Simulation summary

| Compound | Space group | System | Theory | Remark | Result | experiment |
|---|---|---|---|---|---|---|
| K2AgSb | Cmcm, #63 | Ba at the K position, in the growth that favours it most | r2SCAN+rVV10 with HSE06 band edges | - | charge-state +1 formation energy (E_F at the VB maximum) -0.46 eV; charge-state 0 formation energy (E_F at the VB maximum) 1.18 eV | - |
| CsYZnSe3 | Cmcm | holes | HSE06+SOC | - | (S²σ/τ)_max at T = 300 K 5.4 ×10¹⁰ W/(m K² s); (S²σ/τ)_max at T = 600 K 13 ×10¹⁰ W/(m K² s); (S²σ/τ)_max at T = 900 K 20 ×10¹⁰ W/(m K² s) | - |
| LiPb4MnTa5S11 | R3m, #160 | - | r2SCAN+rVV10 | the magnetic order is undecided | largest atomic magnetic moment 3.84 μ_B; saturation magnetization 0.00 T; absolute DOS spin polarization at E_F 0.00 % | - |
| RbBaSb | P63/mmc | - | DFT-HSE06 | - | formation energy per atom -0.7 eV per atom | - |
| CaAl2O4 | P21/m, #11 | Ca-on-Al antisite, site 2e at 0.35 0.25 0.87 | r2SCAN with HSE06 band edges | further charges may be stable | E_ZPL (electron capture, initial charge 0) 5.28 eV; structural relaxation energy after a defect of charge 0 captures an electron 1.30 eV; ⟨ħω⟩ (e⁻ capture, initial q = 0) 75 meV; S (Huang–Rhys, lower bound) for e⁻ capture at q = 0 17.2; classical CC-diagram barrier to nonradiative electron trapping by a defect of charge 0 3.05 eV; luminescence peak if a centre of charge 0 captures an electron radiatively 3.98 eV | - |
| C12H10CuN12 | P-1, #2 | - | r2SCAN+rVV10 | - | convex hull distance ΔE_hull 233 meV per atom; atomisation energy per atom 5.01 eV per atom; crystallographic density D_x 1.78 g/cm3 | - |
| AgMg2InS4 | I-42m, #121 | holes | HSE06+SOC | - | Seebeck coefficient at 300 K and a carrier concentration of 1e+18 cm⁻³ 648 μV/K; Seebeck coefficient at 300 K and a carrier concentration of 1e+19 cm⁻³ 451 μV/K; Seebeck coefficient at 300 K and a carrier concentration of 1e+20 cm⁻³ 262 μV/K; Seebeck coefficient at 300 K and a carrier concentration of 1e+21 cm⁻³ 118 μV/K | - |
| Cl | C2/m, #12 | - | r2SCAN+D3(BJ) | - | volume per atom 27 Å³ per atom | Cl (Cmce): volume 28.35 Å³/atom (100 K, diffraction) |
| NbAsO4 | P-1, #2 | - | DFT-r2SCAN | - | bandgap pressure coefficient α_P 1.1 meV/GPa; theoretical dE_g/d ln V -0.05 eV; theoretical derivative of the smallest direct gap with respect to ln V -0.05 eV; B 41.4 GPa | - |
| Rb4BiH | Cmcm, #63 | - | r2SCAN+rVV10 | - | density-of-states mass of conduction electrons 0.28 m_e; conduction band effective density of states N_c at 300 K 3.6e+18 cm^-3; energy difference between the first and second conduction bands 0.61 eV; m_h* 1.4 m_e; density of states effective mass of holes 1.6 m_e; effective density of states for holes at T = 300 K 5.2e+19 cm^-3 | - |
| FeCoBe2 | I4/mmm, #139 | - | r2SCAN, for the best-conducting or the mean polarisation | above a zero of ε1 at 0.58 eV that is too damped to count | lowest plasmon energy for the electric field along the most conductive direction or averaged over directions 20.13 eV | - |
| C2/m As2Te3(001) on Pnma BaCu2Se2(101) | - | - | r2SCAN+rVV10 | - | work of separation (WoS) 0.65 J/m²; closest atomic contact across the interface 2.33 Å; potential step due to the interface dipole -0.08 eV | - |
| HfSnSi2O7 | C2, #5 | vacancy on the O sublattice, site 4c at 0.14 0.19 0.26, in the growth that favours it most | r2SCAN with HSE06 band edges | - | defect formation enthalpy with the Fermi energy at midgap 2.90 eV | - |
| Eu2CuAu3Sn4 | C222, #21 | - | DFT-PBEsol | - | density of states N(E) averaged over approximately E_F ± 0.2 eV 1.238 states/eV per atom; spin polarization ratio near the Fermi energy 72.85 %; maximum atom-resolved spin moment 6.559 μ_B | - |
| ZrPtAl | P-62m | -3% uniaxial strain along [1-100] | DFT-r2SCAN | doubtful: the average over energy may be far from the value at the Fermi level itself, and can even change the other way | density of states N(E) averaged over approximately E_F ± 0.2 eV 0.617 states/eV per atom | - |
| Pb3Ti2SnO9 | Pmm2, #25 | neutral vacancy on the O sublattice (site 3 of 6), 30-atom cell, from the pure elements | DFT-PBEsol | - | formation energy E_f 5.0 eV | - |
| paraelectric hexagonal YGaO3 | - | - | DFT-r2SCAN | - | electron–LO-phonon coupling constant α_e 1.84; binding energy of the electron polaron 120 meV; conduction-band polaron mass 0.53 m_e; hole polaron coupling constant (Froehlich alpha) 3.40; polaron binding energy E_p (holes) 229 meV; hole effective mass including the polaron correction 2.8 m_e | - |
| Zn6Al | P4/nbm, #125 | - | DFT-r2SCAN | - | average Bader volume of Zn 15.5 Å^3; average Bader volume of Al 16.1 Å^3 | - |
| In3GaAsSb3 | Pm | - | DFT-r2SCAN | - | formation energy per atom -0.2 eV per atom | - |
| LiSrO | P4/nmm, #129 | wavelength: 633, thickness: 10 | DFT-PBEsol | - | red–green coordinate a* -7; color coordinate b* 1; CIELAB chroma C*_ab 7; fraction of incident solar radiation absorbed by a flat surface 60 %; visible light transmittance of a film 10 nm thick 63 %; hyperbolic bandwidth 0.54 eV | - |
| Zr2TaAl | Pmmm, #47 | - | DFT-r2SCAN | - | average interband contribution to Im(ε) in the 800–2500 nm range 31 | - |
| amorphous As49Te40Se11 | - | - | r2SCAN+rVV10 | a learned potential made the glass; its conductivities tend to be high | Cahill–Pohl κ_min at 300 K 0.27 W m⁻¹ K⁻¹; high-temperature minimum thermal conductivity (Cahill model) 0.27 W m⁻¹ K⁻¹; P-wave velocity V_P 2.32 km/s; S-wave velocity 1.26 km/s | - |
| Ta4W3Pt | Pmmm, #47 | - | DFT-r2SCAN | - | bulk resistivity times mean free path along the axis where the product is largest 15.0 ×10⁻¹⁶ Ω m² | - |
| L12 PtNi3 | - | Cu at the Ni position, 1 in 24 | DFT-HSE06 | doubtful: the cell isn't fully relaxed | ΔE_sub -0.4 eV | - |
| Ag3InZrTe4 | P-43m | - | r2SCAN+rVV10 | elastically unstable | elastic constant C11 43.3 GPa; elastic constant C12 25.4 GPa; elastic constant C44 -7.0 GPa | - |
| La2YHfP4 | P2/m, #10 | - | DFT-r2SCAN | - | La 5d contribution to N(E_F) in states per eV per La atom 0.30; La 4f contribution to N(E_F) in states per eV per La atom 0.061; Y 4d contribution to N(E_F) in states per eV per Y atom 0.22; Hf 5d contribution to N(E_F) in states per eV per Hf atom 0.42; P 3p contribution to N(E_F) in states per eV per P atom 0.077 | - |
| CaIn2Pb | P4/mmm, #123 | - | WC | - | density of states N(E) averaged over approximately E_F ± 0.2 eV 0.453 states/eV per atom; average Fermi velocity 7.779 10⁵ m/s; Hill shear modulus 17.63 GPa; aggregate Young's modulus Y (VRH) 46.37 GPa; C11 62.00 GPa; C12 33.13 GPa | - |
| Ba3BiTe | P21/m | - | r2SCAN+rVV10 | metallic, and in good metals electrons carry most of the heat | ratio of bulk to shear moduli (K/G) 2.11; longitudinal elastic wave velocity (v_l) 2.67 km/s; S-wave velocity V_S 1.44 km/s; average speed of sound 1.60 km/s; Debye temp. 130 K; minimum lattice thermal conductivity 0.23 W m⁻¹ K⁻¹ | - |
| AlNbO4 | P2/c, #13 | electron transport | HSE06+SOC | - | Seebeck coefficient at 300 K and a carrier concentration of 1e+18 cm⁻³ -600 μV/K; Seebeck coefficient at 300 K and a carrier concentration of 1e+19 cm⁻³ -403 μV/K; Seebeck coefficient at 300 K and a carrier concentration of 1e+20 cm⁻³ -216 μV/K; Seebeck coefficient at 300 K and a carrier concentration of 1e+21 cm⁻³ -93 μV/K | - |
| Cmcm LaRh(010) on Pnma Sr2Ge(001) | - | - | r2SCAN+rVV10 with HSE06 band edges | this method failed a lab check: a barrier's change between two metals on one substrate | φ_Bn 0.47 eV; φ_Bp 0.31 eV | - |
| C10H16Br2N2O2S | P-1, #2 | - | r2SCAN+rVV10 | - | volume per atom 10 Å³ per atom | - |
| CuMoO4-III | - | - | DFT-HSE06 | - | theoretical minimum direct band gap 3.26 eV | - |